Calculated properties

[r²SCAN] MoPd6Cu in P4/mmm: average volume per atom = 14.5 A^3/atom
[r²SCAN] TiCr3Al2C2 in P3m1: average volume per atom = 11.9 A^3/atom
[PET-OMat-S (machine-learned potential)] TaVAl6 in Cmmm: average volume per atom = 15.4 A^3/atom
[TM] TiMo2SiN2 in P4mm: average volume per atom = 11.9 A^3/atom
[r²SCAN] TiTaC2 in P63/mmc: average volume per atom = 10.6 A^3/atom
[r²SCAN] Cd3Be4S6Se in R3m: average volume per atom = 19.2 A^3/atom
[r²SCAN] Mg2NiGa in P63/mmc: average volume per atom = 16.5 A^3/atom
[GGA-PBEsol] InBi in P4/nmm, +2.4% biaxial strain in the (110) plane (remark: doubtful: it relaxed to a cell whose proportions differ from the given one's by over 8%): average volume per atom = 30.2 A^3/atom [measured: unstrained InBi (P4/nmm): volume 29.88 Å³/atom (diffraction)]